Simulation summary

Compound & Symmetry & experimental value & Method & Result \\
\hline
Cs$_{2}$ZrF$_{6}$ & Fm$\bar{3}$m, cubic & - & DFT-PBE & calculated smallest valence-to-conduction band separation at the same k-point 7.14 eV \\
B-V$_{2}$O$_{5}$ & - & V2O5 (Pmmn): smallest direct gap = 2.3 eV (powder, diffuse reflectance) & DFT-r2SCAN & calculated smallest valence-to-conduction band separation at the same k-point 1.80 eV \\
orthorhombic antiperovskite Ca$_{3}$SiO & Pnma, orthorhombic & band gap = 0.87 eV (powder, diffuse reflectance) & r2SCAN+rVV10 & calculated smallest valence-to-conduction band separation at the same k-point 0.27 eV \\
Ba(N3)2 & P21/m & - & DFT-HSE06 & calculated smallest valence-to-conduction band separation at the same k-point 5.09 eV \\
Na$_{3}$FeOCl$_{4}$ & P2$_{1}$/m, monoclinic & - & r2SCAN+U & calculated smallest valence-to-conduction band separation at the same k-point 2.11 eV \\
POI$_{3}$ & C2/m, monoclinic & - & DFT-HSE06 & calculated smallest valence-to-conduction band separation at the same k-point 2.93 eV \\
Ba$_{2}$PbTeO$_{6}$ & C2/m, monoclinic & - & DFT-HSE06 & calculated smallest valence-to-conduction band separation at the same k-point 3.96 eV \\
TlTaBr$_{6}$ & C2/c, monoclinic & - & DFT-HSE06 & calculated smallest valence-to-conduction band separation at the same k-point 2.66 eV; calculated band-gap energy (incl. SOC) 2.48 eV \\